| compound | space group | theory | result | expt. |
|---|---|---|---|---|
| langbeinite-type K2Mg2Be3F12 | - | DFT-HSE06 | calculated minimum direct band gap 9.49 eV | - |
| C15H12N2O4S | No. 2 | DFT-HSE06 | calculated minimum direct band gap 2.40 eV; calculated band gap including spin-orbit coupling 2.38 eV | - |
| Sr3LaBi3 | No. 198 | DFT-HSE06 | calculated minimum direct band gap 1.11 eV; calculated band gap including spin-orbit coupling 0.53 eV; calculated lowest direct energy gap with spin–orbit effects 0.55 eV | - |
| WS2 | No. 187 | DFT-HSE06 | calculated minimum direct band gap 2.31 eV; calculated band gap including spin-orbit coupling 1.80 eV; calculated lowest direct energy gap with spin–orbit effects 2.01 eV | WS2 (P-6m2): optical gap = 2.0 eV (film, 1 layer, photoluminescence); WS2 (phase not stated): smallest direct gap = 2.06 eV (77 K, A exciton transition energy, exciton binding not added) |